{"compound": "monoclinic CaAu11In", "space_group": "#12", "method": "r²SCAN", "E_above_hull [meV/atom]": 35, "E_coh [eV/atom]": 3.46, "density of states at the Fermi level [per eV per atom]": 0.28, "band-structure Sommerfeld coefficient γ_band [mJ/(mol K²)]": 8.6, "volumetric mass density [g/cm³]": 15.25, "E_form (SOC) [eV/atom]": -0.216}
{"compound": "Y2Ag3SnTe6", "space_group": "C2/m", "method": "r2SCAN+rVV10", "E_above_hull [meV/atom]": 65, "E_coh [eV/atom]": 3.78, "density of states at the Fermi level [per eV per atom]": 0.19, "band-structure Sommerfeld coefficient γ_band [mJ/(mol K²)]": 5.4, "volumetric mass density [g/cm³]": 6.71, "E_form (SOC) [eV/atom]": -0.719}
{"compound": "cubic NbPtGa", "space_group": "#216", "method": "r²SCAN", "vib. entropy (50 K) [J/(mol K)]": 7.5, "vib. entropy (100 K) [J/(mol K)]": 29.1, "vib. entropy (200 K) [J/(mol K)]": 68.7, "vib. entropy (298 K) [J/(mol K)]": 95.7, "vib. entropy (600 K) [J/(mol K)]": 146.4, "vib. entropy (1000 K) [J/(mol K)]": 184.2}
{"compound": "cubic TiRuRhAl", "space_group": "#216", "method": "r²SCAN", "vib. entropy (50 K) [J/(mol K)]": 3.2, "vib. entropy (100 K) [J/(mol K)]": 20.8, "vib. entropy (200 K) [J/(mol K)]": 64.0, "vib. entropy (298 K) [J/(mol K)]": 97.2, "vib. entropy (600 K) [J/(mol K)]": 162.8, "vib. entropy (1000 K) [J/(mol K)]": 212.8}
{"compound": "orthorhombic DyOsB2", "space_group": "#62", "method": "r²SCAN", "remark": "4f levels left out", "E_above_hull [meV/atom]": 0.0, "density of states at the Fermi level [per eV per atom]": 0.37, "band-structure Sommerfeld coefficient γ_band [mJ/(mol K²)]": 3.44, "volumetric mass density [g/cm³]": 12.56, "E_form (SOC) [eV/atom]": -0.648}
{"compound": "triclinic C3BiH9", "space_group": "#2", "method": "r2SCAN+rVV10", "heat capacity Cv at 50 K [J/(mol K)]": 48, "heat capacity Cv at 100 K [J/(mol K)]": 79, "heat capacity Cv at 200 K [J/(mol K)]": 112, "heat capacity Cv at 298 K [J/(mol K)]": 138, "heat capacity Cv at 600 K [J/(mol K)]": 196, "heat capacity Cv at 1000 K [J/(mol K)]": 242}
{"compound": "trigonal RhCo", "space_group": "#164", "method": "PBEsol+DMFT", "electronic specific heat coefficient Cel/T [mJ/(mol K²)]": 20.50}
{"compound": "Zr3Ru4Ga", "space_group": "R-3m", "method": "r²SCAN", "E_above_hull [meV/atom]": 0.0, "E_coh [eV/atom]": 6.32, "density of states at the Fermi level [per eV per atom]": 0.45, "band-structure Sommerfeld coefficient γ_band [mJ/(mol K²)]": 8.48, "volumetric mass density [g/cm³]": 9.50}
{"compound": "orthorhombic Ag2AlGeTe4", "space_group": "#31", "method": "r2SCAN+rVV10", "E_above_hull [meV/atom]": 71, "E_coh [eV/atom]": 3.18, "density of states at the Fermi level [per eV per atom]": 0.21, "band-structure Sommerfeld coefficient γ_band [mJ/(mol K²)]": 3.92, "volumetric mass density [g/cm³]": 5.52, "E_form (SOC) [eV/atom]": -0.155}
{"compound": "Cd3Tl2Sb3", "space_group": "C2/m", "method": "r2SCAN+rVV10", "vib. entropy (50 K) [J/(mol K)]": 115.2, "vib. entropy (100 K) [J/(mol K)]": 222.4, "vib. entropy (200 K) [J/(mol K)]": 350.4, "vib. entropy (298 K) [J/(mol K)]": 428.0, "vib. entropy (600 K) [J/(mol K)]": 566.4, "vib. entropy (1000 K) [J/(mol K)]": 668.0}
{"compound": "hexagonal Zr5InSn3", "space_group": "#193", "method": "r²SCAN", "E_above_hull [meV/atom]": 0.0, "E_coh [eV/atom]": 5.12, "density of states at the Fermi level [per eV per atom]": 0.61, "band-structure Sommerfeld coefficient γ_band [mJ/(mol K²)]": 13.05, "volumetric mass density [g/cm³]": 7.70, "E_form (SOC) [eV/atom]": -0.608}
{"compound": "cubic TiCoRuZn", "space_group": "#216", "method": "r²SCAN", "E_above_hull [meV/atom]": 138, "E_coh [eV/atom]": 4.60, "density of states at the Fermi level [per eV per atom]": 0.90, "band-structure Sommerfeld coefficient γ_band [mJ/(mol K²)]": 8.52, "volumetric mass density [g/cm³]": 8.63}
{"compound": "monoclinic TaTiW4", "space_group": "#12", "system": "under uniaxial strain of -0.8% in the [010] direction", "method": "PBEsol+DMFT", "electronic specific heat coefficient Cel/T [mJ/(mol K²)]": 9.330}
{"compound": "hexagonal dihafnium sulfide (Hf2S)", "space_group": "#194", "method": "PBEsol", "min. optical phonon freq. at Γ (imag. as negative) [1/cm]": 74.99, "orientation-averaged linear thermal expansion coefficient αL(300 K) [ppm/K]": 6.411, "CTE perpendicular to c at 300 K [ppm/K]": 5.216, "linear thermal expansion coefficient parallel to the c axis at 300 K [ppm/K]": 8.801, "Grüneisen constant γ at 300 K": 1.337, "Cp at 300 K [J/(mol K)]": 70.80}
{"compound": "rhombohedral HgAsP", "space_group": "#160", "method": "r2SCAN+rVV10", "vib. entropy (50 K) [J/(mol K)]": 39.9, "vib. entropy (100 K) [J/(mol K)]": 69.6, "vib. entropy (200 K) [J/(mol K)]": 109.2, "vib. entropy (298 K) [J/(mol K)]": 135.9, "vib. entropy (600 K) [J/(mol K)]": 186.0, "vib. entropy (1000 K) [J/(mol K)]": 223.8}
{"compound": "monoclinic Sc4N2Se3", "space_group": "#12", "method": "r²SCAN", "heat capacity Cv at 50 K [J/(mol K)]": 41.4, "heat capacity Cv at 100 K [J/(mol K)]": 103.5, "heat capacity Cv at 200 K [J/(mol K)]": 166.5, "heat capacity Cv at 298 K [J/(mol K)]": 191.7, "heat capacity Cv at 600 K [J/(mol K)]": 215.1, "heat capacity Cv at 1000 K [J/(mol K)]": 220.5}
{"compound": "Ca3CuAl4", "space_group": "Pmmn", "method": "r²SCAN", "E_above_hull [meV/atom]": 50, "E_coh [eV/atom]": 3.34, "density of states at the Fermi level [per eV per atom]": 0.46, "band-structure Sommerfeld coefficient γ_band [mJ/(mol K²)]": 8.72, "volumetric mass density [g/cm³]": 2.50}
{"compound": "monoclinic Ca2GaVO6", "space_group": "#14", "method": "r²SCAN", "vib. entropy (50 K) [J/(mol K)]": 7, "vib. entropy (100 K) [J/(mol K)]": 38, "vib. entropy (200 K) [J/(mol K)]": 118, "vib. entropy (298 K) [J/(mol K)]": 188, "vib. entropy (600 K) [J/(mol K)]": 340, "vib. entropy (1000 K) [J/(mol K)]": 462}
{"compound": "Lu2Sn2O7", "space_group": "Fd-3m", "method": "r²SCAN", "vib. entropy (50 K) [J/(mol K)]": 20, "vib. entropy (100 K) [J/(mol K)]": 66, "vib. entropy (200 K) [J/(mol K)]": 157, "vib. entropy (298 K) [J/(mol K)]": 234, "vib. entropy (600 K) [J/(mol K)]": 400, "vib. entropy (1000 K) [J/(mol K)]": 535, "experiment": "standard entropy = 229.8 J/(mol K) (powder, 298.15 K, adiabatic calorimetry from 8 K)"}
{"compound": "tetragonal CaNbIr2Al", "space_group": "#119", "system": "(100) facet, film 8.3 angstroms in thickness", "method": "PBEsol+DMFT", "electronic specific heat coefficient Cel/T [mJ/(mol K²)]": 9.210}
{"compound": "W6Fe7", "space_group": "R-3m", "method": "PBEsol+DMFT", "electronic specific heat coefficient Cel/T [mJ/(mol K²)]": 89.89}
{"compound": "HfZrCoNi", "space_group": "Amm2", "system": "(110) surface, 3.8 Å film", "method": "PBEsol+DMFT", "electronic specific heat coefficient Cel/T [mJ/(mol K²)]": 8.768}
{"compound": "orthorhombic La3Au4Ga4", "space_group": "#71", "method": "r²SCAN", "E_above_hull [meV/atom]": 32, "E_coh [eV/atom]": 4.16, "density of states at the Fermi level [per eV per atom]": 0.63, "band-structure Sommerfeld coefficient γ_band [mJ/(mol K²)]": 16.3, "volumetric mass density [g/cm³]": 9.80, "E_form (SOC) [eV/atom]": -0.835}
{"compound": "Ni3S2", "space_group": "P-421m", "method": "r²SCAN", "E_above_hull [meV/atom]": 40, "E_coh [eV/atom]": 4.37, "density of states at the Fermi level [per eV per atom]": 0.67, "band-structure Sommerfeld coefficient γ_band [mJ/(mol K²)]": 7.85, "volumetric mass density [g/cm³]": 5.98, "experiment": "Ni3S2 (R32): cohesive energy = 4.3 eV per atom, Sommerfeld coefficient = 8.1 mJ/(mol K²) (at low temperatures, by heat-pulse calorimetry); Ni3S2 (heazlewoodite, R32): density = 5.82 g/cm³ (directly measured, natural mineral)"}